Calculated properties

| crystal | symmetry | system | functional | remark | result | experiment |
|---|---|---|---|---|---|---|
| Co2Mn | I4/mcm | - | PBEsol+DMFT | - | Sommerfeld coefficient γ 54.18 mJ/(mol K²) | - |
| CaAgIn | Imm2 | - | r2SCAN | - | convex hull distance ΔE_hull 0.0 meV per atom; cohesion energy 2.91 eV atom⁻¹; electronic density of states at the Fermi level N(EF) 0.48 per eV per atom; Sommerfeld parameter γ from the bare DOS at EF 3.42 mJ/(mol K²); D_calc 5.83 g/cc | - |
| Fe2HfNi3 | Imm2 | - | PBEsol+DMFT | - | Sommerfeld coefficient γ 153.36 mJ/(mol K²) | - |
| NiPd7Pt4 | P-3m1 | - | r2SCAN | - | convex hull distance ΔE_hull 30 meV per atom; cohesion energy 4.70 eV atom⁻¹; electronic density of states at the Fermi level N(EF) 1.34 per eV per atom; Sommerfeld parameter γ from the bare DOS at EF 37.9 mJ/(mol K²); D_calc 14.84 g/cc; SOC-corrected formation energy -0.026 eV atom⁻¹ | - |
| B2 ScPt | Pm-3m | - | PBEsol | - | average linear CTE at 300 K 14.15 10⁻⁶/K; mean Gruneisen parameter ⟨γ⟩ (300 K) 2.787; Cp(300 K) 50.24 J/(mol K); entropy S at T = 298.15 K 86.68 J/(mol K) | - |
| Zn2SiO4 | R-3 | temperature: 300 | PET-OMAD, anharmonic (SCPH), at 300 K, on a structure that the potential relaxed and DFT didn't | - | equilibrium volume at 300 K (SCPH, MLIP) 12.54 A^3/atom; SCPH vibrational entropy S_vib at 300 K (MLIP) 132.3 J/(mol K) | volume 12.42 Å³/atom (diffraction), standard entropy 31.4 cal/(mol K) (willemite, 298 K) |
| AgCu2MnS4 | I-42m | - | r2SCAN | - | vibrational entropy S_vib at T = 50 K 44.0 J/(mol K); vibrational entropy S_vib at T = 100 K 104.8 J/(mol K); vibrational entropy S_vib at T = 200 K 204.0 J/(mol K); vibrational entropy S_vib at T = 298 K 273.6 J/(mol K); vibrational entropy S_vib at T = 600 K 407.2 J/(mol K); vibrational entropy S_vib at T = 1000 K 508.0 J/(mol K) | - |
| Hf4N4NbTa3 | I4mm | - | PBEsol+DMFT | - | Sommerfeld coefficient γ 14.35 mJ/(mol K²) | - |
| ilmenite-type GeO3Zn | - | - | PET-OMAD-S (machine-learned potential) | - | average linear CTE at 300 K 7.221 10⁻⁶/K; mean Gruneisen parameter ⟨γ⟩ (300 K) 1.215; Cp(300 K) 94.65 J/(mol K); entropy S at T = 298.15 K 89.85 J/(mol K) | - |
| AlCu4 | P21/m | - | r2SCAN | - | convex hull distance ΔE_hull 1 meV per atom; cohesion energy 4.00 eV atom⁻¹; electronic density of states at the Fermi level N(EF) 0.28 per eV per atom; Sommerfeld parameter γ from the bare DOS at EF 3.30 mJ/(mol K²); D_calc 7.84 g/cc | - |
| Ge3Te2S5 glass | - | - | r2SCAN+rVV10 | a learned potential made the glass | vibrational contribution to the entropy at 300 K 4.19 k_B per atom; energy of zero-point motion 36.9 meV per atom | - |
| BiO4Sc | P2/c | - | r2SCAN+rVV10, harmonic, at constant volume | - | isochoric heat capacity at 298 K from r2SCAN harmonic lattice dynamics 115.2 J/(mol K) | - |
| V6PtGe | Pm-3 | - | r2SCAN | - | convex hull distance ΔE_hull 17 meV per atom; cohesion energy 5.12 eV atom⁻¹; electronic density of states at the Fermi level N(EF) 1.10 per eV per atom; Sommerfeld parameter γ from the bare DOS at EF 20.80 mJ/(mol K²); D_calc 8.75 g/cc; SOC-corrected formation energy -0.428 eV atom⁻¹ | - |
| alumotantite (AlO4Ta) | - | - | r2SCAN, quasi-harmonic to first order, at constant pressure, with the electrons' part, if any | - | heat capacity at constant pressure at 300 K (r2SCAN) 105.0 J/(mol K) | AlO4Ta (C2/m): heat capacity 97.08 J/(mol K) (polycrystal, 273 K, DSC) |
| O4TiV | Pmma | - | PBEsol+DMFT | - | Sommerfeld coefficient γ 63.42 mJ/(mol K²) | - |
| Ba2Bi5Ni | I4mm | - | r2SCAN+rVV10 | - | convex hull distance ΔE_hull 137 meV per atom; cohesion energy 3.24 eV atom⁻¹; electronic density of states at the Fermi level N(EF) 0.46 per eV per atom; Sommerfeld parameter γ from the bare DOS at EF 8.64 mJ/(mol K²); D_calc 8.47 g/cc; SOC-corrected formation energy -0.484 eV atom⁻¹ | - |